Computed values

Compound  Space group  System  Functional  Remark  Result  experiment
Li2AlO4B  No. 14  -  r²SCAN  -  mean atoms-in-molecules (AIM) basin volume for Li 3.1 Å^3; mean atoms-in-molecules (AIM) basin volume for Al 3.5 Å^3; mean atoms-in-molecules (AIM) basin volume for B 1.6 Å^3; mean atoms-in-molecules (AIM) basin volume for O 17.4 Å^3  -
Sr3Be2O5  P21/c  -  r²SCAN  -  ΔH_f -2.98 eV per atom  -
CaFAt  No. 129  -  rVV10  -  volume per atom 25.8 Å^3/atom  -
Rb3Pb2Br5Cl2  I4/mmm  -  r2SCAN shifted to the HSE06 gap + SOC  -  computed E_onset − E_g 0.00 eV; direct absorption edge (α = 10 μm⁻¹) 2.98 eV; linear absorption coefficient (direct transitions, 589 nm) 2.9 per μm; theoretical maximum power conversion efficiency of a 0.5 μm thick solar cell from direct absorption 28.5 %  -
Au3LiNa2  No. 194  Ag substitutional on Na, 1 in 12  r2SCAN+SOC  doubtful: it includes the strain energy of another functional's geometry  substitution energy E_sub 0.65 eV  -
Hf3Si2  No. 127  -  phonons alone in PBEsol, at 300 K  -  300 K mean free path of conduction electrons 4.7 nm  -
BaLaCuTiO6  Pmma  -  r²SCAN  -  mean Bader charge on barium atoms 1.57 e; mean Bader charge on lanthanum atoms 2.19 e; mean Bader charge on copper atoms 1.42 e; mean Bader charge on titanium atoms 2.32 e; mean Bader charge on oxygen atoms -1.25 e  -
Sc6SbAs2S3  No. 12  -  r²SCAN  -  computed E_g 0.00 eV  -
ordered Mg0.25Zn0.75Cu  No. 123  -  r²SCAN  -  density of states at the Fermi energy 0.25 per eV per atom  -
GaCuLa2  No. 225  -  r²SCAN  -  modulus of elasticity in shear 19.1 GPa; Young's modulus 51.2 GPa; ν 0.34; D_calc 6.60 g cm⁻³; bulk modulus (K) 53.7 GPa; universal anisotropy 0.16  -
rhombohedral Bi2GeTe4(0001)/cubic PbF2(111) heterostructure  -  -  r2SCAN+rVV10 with HSE06 band edges  -  VBO (film relative to the substrate) 2.60 eV; CBO (film relative to the substrate) -2.48 eV  -
PdTl2Se2  No. 55  (110) surface plane, outermost layer Tl, subsurface Se and Tl  r2SCAN+rVV10  -  work function φ 3.74 eV  -
ZnHf2N  No. 194  -  r²SCAN  -  bulk modulus B 154 GPa  -
LiIn2CrF6  Fm-3m  -  r2SCAN+U  -  ΔH_f -2.56 eV per atom  -
TiVW14  Cmmm  -  r²SCAN  -  Fermi-level density of states g(E_F) in the presence of SOC 0.34 per eV per atom; atomisation energy per atom including spin-orbit effects 7.27 eV per atom  -
InSr3N3  No. 176  -  r²SCAN  -  ΔH_f -0.60 eV per atom  -
ZnPtPdCa2  No. 44  -  r²SCAN  -  unscreened Drude plasma frequency ħω_p 5.12 eV; lowest bare plasma energy over all polarisations 4.36 eV; lowest-energy plasmon 8.81 eV; plasmonic quality factor −ε_1/ε_2 at 633 nm 0.23; solar absorptance α_s (opaque) 42 %; luminous transmittance T_lum for a 10 nm thin film 42 %  -
Al4Ga2PtY  No. 123  -  r²SCAN  -  Y 4d PDOS at E_F (states/eV/Y atom) 0.27; Pt 5d PDOS at E_F (states/eV/Pt atom) 0.041; Ga 4s PDOS at E_F (states/eV/Ga atom) 0.018; Ga 4p PDOS at E_F (states/eV/Ga atom) 0.16; Al 3p PDOS at E_F (states/eV/Al atom) 0.15  -
Hg2Ge2AsP3  C2  -  r²SCAN  -  main component V_zz of the EFG tensor at Ge 0.32 ×10²¹ V/m²; germanium electric field gradient (EFG) asymmetry parameter 0.69; Ge quadrupolar coupling constant C_Q (absolute value) 1.51 MHz; highest-frequency Ge NQR line 0.242 MHz; main component V_zz of the EFG tensor at As -14.7 ×10²¹ V/m²; arsenic electric field gradient (EFG) asymmetry parameter 0.70  -
Ca2RhIrGa  Imm2  -  r²SCAN  -  ΔH_f -0.64 eV per atom  -
Au5Pt  No. 12  at 8 GPa  HSE06  -  volume per atom 16.4 Å^3/atom  -
CrSe2  P-3m1  -  r2SCAN+rVV10  -  average interband ε₂ between 800 and 2500 nm 13  -
scandium orthoniobate  No. 30  on the lattice of AlNbO4  HSE06  -  computed E_g 4.72 eV  unstrained ScNbO4 (monoclinic wolframite-type, P2/c): band gap = 4.8 eV (powder, UV-vis diffuse reflectance)
CrB-type niobium monoboride  -  +3% biaxial strain in the (010) plane  PBEsol  without LO-TO splitting  highest optical phonon frequency at Γ 547 1/cm  -
CuTaZr  No. 129  -  r²SCAN  -  n(Zr 4d) per atom summed over filled states 3.2; mean energy of the filled zirconium 4d states measured from the Fermi level -1.94 eV; n(Ta 5d) per atom summed over filled states 4.1; mean energy of the filled tantalum 5d states measured from the Fermi level -1.64 eV; n(Cu 3d) per atom summed over filled states 9.7; mean energy of the filled copper 3d states measured from the Fermi level -3.33 eV  -
CaTe2O5  No. 14  -  r²SCAN  -  average electron effective mass 1.00 m0  -
Ta5Nb2Pt  C2/m  -  r²SCAN  -  bulk modulus B 208 GPa  -
cesium ruthenate(VI)  No. 62  -  r2SCAN shifted to the HSE06 gap  -  RI (long-wavelength limit) 1.85; ε_∞ 3.42; index of refraction n for 589 nm light 1.91; long-wavelength Δn 0.030; birefringence Δn at 589 nm 0.034; direct absorption edge (α = 1 μm⁻¹) 2.72 eV  -
R-3c Fe2O3(10-11) on Pca21 HfO2(100)  -  -  r2SCAN+rVV10 with HSE06 band edges  -  VBO (film relative to the substrate) 0.856 eV; CBO (film relative to the substrate) -1.74 eV  -
molybdenum dinitride  No. 194  (10-10) surface plane, outermost layer Mo, subsurface 4 N  r²SCAN  -  Δz of surface Mo (positive away from the slab center) -0.12 Å  -
SmPd5Ag4  Cmmm  -  r²SCAN  -  intrinsic resistivity at 300 K 6.2 micro-ohm cm  -
Ti3Zr2Ge4  No. 14  (010) surface plane, 10.3 Å film  PBEsol  -  γ_surf 2.31 J/m²  -